{"formula": "Pb8ZrTi15O48", "sg": "Cm", "xc": "B3LYP", "volume [Å³/atom]": 12.4}
{"formula": "rhombohedral Ag3BaF12", "sg": "R-3c", "xc": "r2SCAN", "volume [Å³/atom]": 14.5}
{"formula": "cubic CdSc3O", "sg": "Pm-3m", "xc": "r2SCAN", "volume [Å³/atom]": 17.3}
{"formula": "Hf3TaN", "sg": "Pmn21", "xc": "r2SCAN", "volume [Å³/atom]": 17.6}
{"formula": "orthorhombic CaRb2CsCl5", "sg": "Immm", "xc": "r2SCAN+rVV10", "volume [Å³/atom]": 34.2}
{"formula": "rhombohedral VB2", "sg": "R-3m", "expt.": "VB2 (P6/mmm): volume = 7.93 Å³/atom (295 K, diffraction)", "xc": "r2SCAN", "volume [Å³/atom]": 8.3}
{"formula": "cubic CuNi4Sc", "sg": "F-43m", "case": "external pressure of 6 GPa", "xc": "PBEsol", "volume [Å³/atom]": 11.7}
{"formula": "hexagonal BeKAs", "sg": "P-6m2", "xc": "r2SCAN", "volume [Å³/atom]": 22.7}
{"formula": "Ti3S2Se4", "sg": "P-3m1", "xc": "rVV10", "volume [Å³/atom]": 21.4}
{"formula": "rhombohedral MgTe", "sg": "R-3m", "case": "ε_[11-20] = +2%, uniaxial", "expt.": "unstrained MgTe (P63mc): volume = 32.42 Å³/atom (diffraction)", "xc": "PET-OMat-S+D3(BJ) (machine-learned potential)", "volume [Å³/atom]": 31.8}
{"formula": "CdGeN2", "sg": "Pna21", "xc": "r2SCAN", "volume [Å³/atom]": 13.1}
{"formula": "C2As2F12N2Te4", "sg": "P21/c", "case": "at 2 GPa", "xc": "HSE06+D3(BJ)", "volume [Å³/atom]": 16.7}
{"formula": "orthorhombic TiPt2O6", "sg": "P21212", "xc": "r2SCAN+U", "volume [Å³/atom]": 10.7}
{"formula": "Ge3Si5", "sg": "R3m", "case": "-1.6% uniaxial strain along [0001]", "xc": "PET-OMAD-S (machine-learned potential)", "volume [Å³/atom]": 20.7}
{"formula": "tetragonal AuPt2Hf", "sg": "I4/mmm", "case": "(001)-plane biaxial strain: +1%", "xc": "r2SCAN+D3(BJ)-ATM", "volume [Å³/atom]": 16.7}
{"formula": "monoclinic HgH2PO4", "sg": "P21/c", "xc": "r2SCAN+rVV10", "volume [Å³/atom]": 12.2}
{"formula": "monoclinic TiCs2Se4", "sg": "C2/m", "xc": "r2SCAN+rVV10", "volume [Å³/atom]": 36.1}
{"formula": "orthorhombic Pb7Sb2F20", "sg": "Imm2", "xc": "r2SCAN+rVV10", "volume [Å³/atom]": 16.2}
{"formula": "tetragonal HfCs2SBr4", "sg": "P4/mmm", "xc": "r2SCAN+rVV10", "volume [Å³/atom]": 36.5}
{"formula": "CsNiCl3-type CdCsBr3", "expt.": "CdCsBr3 (P63mc): volume = 34.87 Å³/atom (293 K, diffraction)", "xc": "r2SCAN", "volume [Å³/atom]": 35.3}
{"formula": "B20 CrSi", "case": "ε_[110] = -1.5%, uniaxial", "expt.": "unstrained CrSi (P213): volume = 12.33 Å³/atom (diffraction)", "xc": "r2SCAN", "volume [Å³/atom]": 11.7}
{"formula": "orthorhombic Ca2SiO4", "sg": "Imma", "expt.": "Ca2SiO4 (P21/c): volume = 14.02 Å³/atom (298 K, diffraction)", "xc": "r2SCAN", "volume [Å³/atom]": 12.5}
{"formula": "hexagonal Ga2Co3Pr", "sg": "P6/mmm", "xc": "r2SCAN", "volume [Å³/atom]": 15.5}
{"formula": "trigonal ScCsGeBr6", "sg": "P312", "xc": "r2SCAN+rVV10", "volume [Å³/atom]": 38.0}